Calculations on Ca1 La1 N1 O1 (R3m, no. 160) with PET-OMat-S (machine-learned potential) yield a cell volume per atom of 16.8 Å³/atom.
Calculations on Cl6 In1 K1 Sn1 (P312, no. 149) with r2SCAN+rVV10 yield a cell volume per atom of 30.4 Å³/atom.
Calculations on InBiTe2 (R3m) with PET-OMAD-S (machine-learned potential) yield a cell volume per atom of 32.8 Å³/atom.
With MS0, we obtain for Bi1 Lu1 Mg2 O6 (R3, no. 146) a cell volume per atom of 12.0 Å³/atom.
With DFT (r2SCAN), we obtain for ordered CaSe0.5Te0.5 (R-3m, no. 166) a cell volume per atom of 29.3 Å³/atom.
With DFT (r2SCAN), we obtain for Ca5 Sr2 (C2/c, no. 15) a cell volume per atom of 47.2 Å³/atom.
With DFT (r2SCAN), we obtain for YRhPdSn (F-43m) a cell volume per atom of 18.6 Å³/atom.
With MACE-MPA-0 (machine-learned potential), we obtain for Mg2Hg2SeTe3 (P3m1) a cell volume per atom of 34.4 Å³/atom.
Calculations on Ca1 Cu1 Ga2 Ni1 (I-4m2, no. 119) with DFT (r2SCAN) yield a cell volume per atom of 17.2 Å³/atom.
Calculations on C1 Nb1 Ti1 (P-3m1, no. 164) (4:4 superlattice) with DFT (PBEsol) yield a cell volume per atom of 13.4 Å³/atom.
With r2SCAN+rVV10, we obtain for Ba4N2IBr (R-3m) a cell volume per atom of 30.0 Å³/atom.
Measurements on Ba2 In2 O5 (Ima2) find a volume of 16.97 Å³/atom (diffraction). With MACE-MPA-0 (machine-learned potential), we obtain for Ba2 In2 O5 (C2/m, no. 12) a cell volume per atom of 18.2 Å³/atom.
With PET-OMAD-S (machine-learned potential), we obtain for ordered Mo0.625W0.375 (P4/mmm, no. 123) a cell volume per atom of 15.5 Å³/atom.
With rMS-RPBEl, we obtain for C2 Fe4 Se1 Sn1 (P-6m2, no. 187) a cell volume per atom of 11.7 Å³/atom.
Calculations on Cd1 Lu1 Tl5 Zr1 (Pmmm, no. 47) with DFT (r2SCAN) yield a cell volume per atom of 24.3 Å³/atom.
Calculations on Bi1 Cl5 K2 (Pnma, no. 62) with HSEsol yield a cell volume per atom of 27.0 Å³/atom.
Experimentally, ZnTe (F-43m) at ambient pressure has a volume of 28.22 Å³/atom (diffraction). With DFT (r2SCAN), we obtain for ZnTe (P6422) (at 6 GPa) a cell volume per atom of 23.7 Å³/atom.
Calculations on Sr5Ca3 (P4/mmm) with DFT (r2SCAN) yield a cell volume per atom of 51.4 Å³/atom.
Measurements on As2 O6 Zn3 (Pbam) find a volume of 15.58 Å³/atom (diffraction). With DFT (r2SCAN), we obtain for As2 O6 Zn3 (Pbam, no. 55) a cell volume per atom of 15.7 Å³/atom.
In the lab, HgGa2S4 (I-4) shows a volume of 22.21 Å³/atom (diffraction). With DFT (r2SCAN), we obtain for defect chalcopyrite HgGa2S4 a cell volume per atom of 22.9 Å³/atom.
With DFT (r2SCAN), we obtain for V2MoOs (Fm-3m) a cell volume per atom of 13.9 Å³/atom.
Calculations on F5 Se2 Si1 (C2/m, no. 12) with r2SCAN+rVV10 yield a cell volume per atom of 15.5 Å³/atom.
Calculations on C12H12N4NiO4 (Fddd) with r2SCAN+rVV10 yield a cell volume per atom of 9.9 Å³/atom.
With DFT (r2SCAN), we obtain for CaMgSe2 (R-3m) a cell volume per atom of 23.2 Å³/atom.